Calculated properties

BaFe2Se4 (No. 82) by r2SCAN+rVV10 -> calculated least direct gap 0.69 eV
Na2CaH4 (No. 65) by r2SCAN -> net magnetic moment 0.00 μB per atom
sederholmite (nickel(II) selenide), treated as non-magnetic by r2SCAN -> density 7.52 g/cm³, cohesive energy 3.85 eV/atom, states at Fermi level 0.66 per eV per atom [experiment: NiSe (hexagonal, P63/mmc): density = 7.2 g/cm³ (298 K); NiSe (phase not stated): cohesive energy = 728 kJ/mol (heats of formation)]
Ac3In (No. 221) by r2SCAN+rVV10 -> density 8.80 g/cm³, cohesive energy 3.81 eV/atom, states at Fermi level 1.567 per eV per atom
wurtzite ZnS (P63mc) by PBEsol -> bulk modulus 79 GPa [experiment: bulk modulus = 76 GPa (single crystal)]
Sc3GaN4 (No. 139) by PBEsol (remark: without LO-TO splitting) -> highest zone-center phonon frequency 557 cm⁻¹
SrBiI (P4/nmm) by r2SCAN+rVV10 -> density 6.68 g/cm³, energy above competing phases -35 meV/atom, cohesive energy 3.35 eV/atom, states at Fermi level 0.17 per eV per atom
half-Heusler MgAuSn (No. 216) by PBEsol -> net magnetic moment 0.00 μB per atom
HoLuS3 (R32) by r2SCAN -> volume 24.4 Å³ per atom
half-Heusler HfPtGe, ε_biax = -1% in the (110) plane by PBEsol on HSE06 bands + spin-orbit coupling -> electron mobility at 300 K (mean over directions) 68.32 cm²/(V s), electron mobility at 300 K (in the strained plane, on average) 62.35 cm²/(V s), electron mobility at 300 K (normal to the strained plane) 80.26 cm²/(V s), hole mobility at 300 K (mean over directions) 296.1 cm²/(V s), hole mobility at 300 K (in the strained plane, on average) 364.0 cm²/(V s), hole mobility at 300 K (normal to the strained plane) 160.3 cm²/(V s)
calcium titanium oxide (CaTiO3) (No. 221), constrained to the PbTiO3 lattice by LDA -> calculated band gap 1.74 eV [experiment: unstrained CaTiO3 (Pnma): band gap = 3.4 eV (ceramic, approximate)]
SnSe, doped with 10^20.2 cm⁻³ Tl, grown at 500 °C with anion share 1 by VASP (PBEsol) -> log10 of the holes per cm³ 20.29, acceptor level 0.00121 eV, log10 of the compensating charge per cm³ 13.91, supersaturation -0.353 eV
TiMoB2 (No. 38) by PBE -> density 6.65 g/cm³, energy above competing phases -22 meV/atom, cohesive energy 6.84 eV/atom, states at Fermi level 0.19 per eV per atom
Ba2SeF2 (No. 164) by r2SCANh -> volume 26.3 Å³ per atom
zinc-blende GaAs (F-43m), -1.5% uniaxial strain along [001] by PET-OMAD-S+D3(BJ) (machine-learned potential) -> mean lattice thermal conductivity at 300 K 35.84 W/(m K), lattice thermal conductivity across the c axis at 300 K 35.96 W/(m K), lattice thermal conductivity along the c axis at 300 K 35.59 W/(m K), mean lattice thermal conductivity at 300 K with a single isotope of each element 36.56 W/(m K) [experiment: unstrained GaAs (F-43m): thermal conductivity = 0.46 W/(cm K) (high resistivity), thermal conductivity = 46 W/(m K) (typical value), thermal conductivity = 48 W/(m K)]
CsC7P (No. 12) by r2SCAN+rVV10 -> net magnetic moment 0.00 μB per atom